{"compound": "hexagonal Na3P", "space_group": "P63/mmc", "system": "-2% biaxial strain in the (0001) plane", "method": "PBEsol", "lattice constant a [Å]": 4.817, "lattice constant c [Å]": 8.792, "density [g/cm³]": 1.879, "mean distance to the nearest neighbour [Å]": 2.844, "shortest distance from Na to its first shell of neighbours [Å]": 2.781, "longest distance from Na to its first shell of neighbours [Å]": 3.155, "observed": "unstrained Na3P (Na3As type, P63/mmc): a = 4.99, c = 8.814 Å, density = 1.75 g/cm³ (X-ray density)"}
{"compound": "tetragonal lithium indium oxide", "space_group": "I41/amd, No. 141", "system": "-1% (001) biaxial strain", "method": "PBEsol", "lattice constant a [Å]": 4.296, "lattice constant c [Å]": 9.431, "density [g/cm³]": 5.868, "mean distance to the nearest neighbour [Å]": 2.154, "shortest distance from In to its first shell of neighbours [Å]": 2.154, "longest distance from In to its first shell of neighbours [Å]": 2.193, "observed": "unstrained LiInO2 (tetragonal, α-LiFeO2 type, I41/amd): a = 4.316, c = 9.347 Å (X-ray diffraction)"}
{"compound": "WC-type molybdenum monocarbide", "system": "at p = 5 GPa", "method": "PBEsol", "lattice constant a [Å]": 2.877, "lattice constant c [Å]": 2.796, "density [g/cm³]": 8.944, "mean distance to the nearest neighbour [Å]": 2.171, "shortest distance from C to its first shell of neighbours [Å]": 2.171, "longest distance from C to its first shell of neighbours [Å]": 2.171, "observed": "MoC (γ, hexagonal, P-6m2) at ambient pressure: a = 2.9 Å, density = 8.7 g/cm³"}
{"compound": "wurtzite aluminum nitride", "space_group": "P63mc, No. 186", "system": "[1-100] axis strained uniaxially by -3%", "method": "PBEsol", "lattice constant a [Å]": 3.052, "lattice constant c [Å]": 5.010, "density [g/cm³]": 3.301, "mean distance to the nearest neighbour [Å]": 1.874, "shortest distance from Al to its first shell of neighbours [Å]": 1.874, "longest distance from Al to its first shell of neighbours [Å]": 1.900, "observed": "unstrained AlN (P63mc): density = 3.23 g/cm³ (typical polycrystalline ceramic); unstrained AlN (wurtzite, P63mc): a = 3.112, c = 4.981 Å"}
{"compound": "cristobalite-like boron phosphate", "system": "+1% (110) biaxial strain", "method": "r2SCAN", "lattice constant a [Å]": 4.367, "lattice constant c [Å]": 6.728, "density [g/cm³]": 2.738, "mean distance to the nearest neighbour [Å]": 1.476, "strain normal to the (110) plane [%]": -0.410, "observed": "unstrained BPO4 (I-4): density = 2.81 g/cm³; unstrained BPO4 (tetragonal, ordered low-cristobalite superstructure, I-4): a = 4.338, c = 6.651 Å (293 K, powder X-ray diffraction with LaB6 standard)"}
{"compound": "WC-type molybdenum phosphide", "system": "at p = 4 GPa", "method": "PBEsol", "lattice constant a [Å]": 3.187, "lattice constant c [Å]": 3.164, "density [g/cm³]": 7.575, "mean distance to the nearest neighbour [Å]": 2.426, "shortest distance from Mo to its first shell of neighbours [Å]": 2.426, "longest distance from Mo to its first shell of neighbours [Å]": 2.426, "observed": "MoP (P-6m2) at ambient pressure: density = 7.34 g/cm³; MoP (hP2, P-6m2) at ambient pressure: a = 3.23 Å"}
{"compound": "tetragonal tantalum phosphide", "space_group": "I41md, No. 109", "method": "r2SCAN", "lattice constant a [Å]": 3.320, "observed": "a = 3.32, c = 11.34 Å (body-centred tetragonal, non-centrosymmetric, single crystal, 300 K, x-ray diffraction)"}
{"compound": "zirconium nitride bromide", "system": "sheet, bilayer, 0° twist, Br atop N", "method": "PBE+D3(BJ)", "lattice constant a [Å]": 3.626, "mean distance to the nearest neighbour [Å]": 2.386, "height between the outermost atoms [Å]": 16.31, "spacing of the two layers' centres [Å]": 9.753}